Formula	Space group	System	observed	Theory	Remark	Result
gallium orthoniobate (GaNbO4)	C2/m	(001) facet, 2 O termination above Ga, from the bulk band edges	-	DFT (r2SCAN)	-	surface EA 3.45 eV
Ba3LaO4	C2/m	(010) facet, film 7.5 angstroms in thickness	-	DFT-PBEsol	-	work function φ 2.62 eV
Fr2CeAg2Te4	C2/m	-	-	r2SCAN+rVV10	-	nearest-neighbour Ag–Te distance 2.81 Å; nearest-neighbour Ce–Te distance 3.08 Å; nearest-neighbour Fr–Te distance 3.83 Å
NaCrSnSe4	Pm	-	-	r2SCAN+rVV10	-	electron effective mass in a direction tilted 2 degrees from the a axis 0.33 m₀; electron effective mass along b 0.52 m₀; electron effective mass along a direction 2° from the reciprocal axis c* 1.4 m₀
Sc3MoN4	I-43m	-	-	hybrid DFT (HSE06)	-	average volume per atom 10.8 Å3/atom
In4Sn3O12	P1	Cr on Sn's site, site 1a at 0.4 0.69 0.86	-	hybrid DFT (HSE06)	-	(+2/+1) level relative to the valence band maximum 0.74 eV; (+2/+1) level's depth below the conduction band minimum 2.01 eV; (+1/0) level relative to the valence band maximum 1.23 eV; (+1/0) level's depth below the conduction band minimum 1.52 eV; (0/-1) level relative to the valence band maximum 1.98 eV; (0/-1) level's depth below the conduction band minimum 0.77 eV
Tm2Hg	Pnma	-	-	r2SCAN+rVV10	-	ρ_calc 11.67 g/cc; total density of states (TDOS) at E_F 0.22 per eV per atom
PtSi	P4/nmm	-	-	DFT-PBEsol	-	bulk elastic modulus 203 GPa
SrCu3Ti4O12	Im-3	-	-	r2SCAN+U	-	electron occupation of the 3d subshell per copper atom 9.2; copper 3d band centre (filled states only, valence band top at zero) -3.32 eV; electron occupation of the 3d subshell per titanium atom 1.9; titanium 3d band centre (filled states only, valence band top at zero) -3.48 eV; electron occupation of the 2p subshell per oxygen atom 5.0; oxygen 2p band centre (filled states only, valence band top at zero) -2.71 eV
CrPaF6	I4/mmm	-	-	r2SCAN+U	-	main component V_zz of the EFG tensor at Cr 10.9 ×10²¹ V/m²; asymmetry parameter of the electric field gradient at Cr 0.00; unsigned quadrupole coupling constant (QCC) of Cr 39.7 MHz; highest ν_NQR(Cr) 19.9 MHz
YNiCuGa2	I-4m2	-	-	DFT (r2SCAN)	-	electron occupation of the 4d subshell per yttrium atom 2.0; mean energy of the filled yttrium 4d states measured from the Fermi level -2.38 eV; electron occupation of the 3d subshell per nickel atom 8.9; mean energy of the filled nickel 3d states measured from the Fermi level -1.76 eV; electron occupation of the 3d subshell per copper atom 9.7; mean energy of the filled copper 3d states measured from the Fermi level -3.45 eV
LaPuZn2As2O2	P4mm	-	-	DFT (r2SCAN)	-	Pu atomic magnetic moment μ(Pu) 4.35 Bohr magnetons
GaIrS	Pmn2_1	-	-	DFT (r2SCAN)	-	hole eff. mass (c direction) 0.26 m₀; hole effective mass along the a axis 0.67 m₀; hole mass along the b-axis 0.88 m₀
ScIn2	P6/mmm	-	-	DFT (LDA)	doubtful: it includes the strain energy of another functional's geometry	formation energy per atom -0.37 eV atom⁻¹
Cm2O3	P-3m1	-	-	DFT (r2SCAN)	-	net magnetic moment 0.00 μB per formula unit
magnetite (ferrosoferric oxide)	Fd-3m	-	volume 10.56 Å³/atom (diffraction)	DFT (r2SCAN)	-	average volume per atom 10.4 Å3/atom
CsSbS2	P21/c	-	-	r2SCAN+rVV10	-	vib. free energy (50 K) 24 meV per atom; vib. free energy (100 K) 16 meV per atom; vib. free energy (200 K) -13 meV per atom; vib. free energy (298 K) -52 meV per atom; vib. free energy (600 K) -217 meV per atom; vib. free energy (1000 K) -494 meV per atom
Cu2HgGeSe2S2	Fmm2	-	-	DFT (r2SCAN)	-	vib. free energy (50 K) 29 meV per atom; vib. free energy (100 K) 24 meV per atom; vib. free energy (200 K) 1 meV per atom; vib. free energy (298 K) -33 meV per atom; vib. free energy (600 K) -178 meV per atom; vib. free energy (1000 K) -431 meV per atom
InTi4Se8	R-3m	-	-	r2SCAN+rVV10	metallic, and in good metals electrons carry most of the heat	Pugh ratio (K/G) 1.20; speed of longitudinal sound waves 3.72 km/s; S-wave velocity V_S 2.34 km/s; Debye-averaged speed of sound 2.57 km/s; Θ_D 266 K; minimum lattice thermal conductivity κ_min 0.56 W/(m·K)
Zn3MnSe4	I-42m	-	-	DFT (r2SCAN)	-	G 24.9 GPa; E-modulus 66.0 GPa; ν 0.32; ρ_calc 5.04 g/cc; B 61.8 GPa; universal anisotropy 0.78
Zr3CuC	Cmcm	-	-	DFT (r2SCAN)	-	L* (CIELAB colour) 74; a* (CIELAB colour) 5; b* value 13; metric chroma C*_ab 14
ordered RbNa0.5Li0.5Te	P-4m2	-	-	SCAN	-	calculated band gap 2.65 eV
calcium copper selenite (CaCu(SeO3)2)	C2/c	-	-	DFT (r2SCAN)	-	E_above_hull 4 meV per atom; cohesion energy 4.22 eV atom⁻¹; ρ_calc 4.19 g/cc
Th3P4-type La3S4	-	-	-	DFT (r2SCAN)	-	reflectance at a wavelength of 450 nm 22 %; reflectance at a wavelength of 550 nm 18 %; reflectance at a wavelength of 633 nm 17 %; reflectance at a wavelength of 650 nm 17 %